Bi2O6ZnZr in Cc, monoclinic by r2SCAN+rVV10 => average volume per atom 14.9 Å3/atom
F6NO2V in Cmmm, orthorhombic by HSE06+D3(BJ) => average volume per atom 13.2 Å3/atom
δ′-NTi2, +2% biaxial strain parallel to (001) by HSE06 => average volume per atom 12.7 Å3/atom; vs measured: unstrained NTi2 (I41/amd): volume = 12.58 Å³/atom (diffraction)
Mg3Te4Zn in Cm, monoclinic by LDA => average volume per atom 31.5 Å3/atom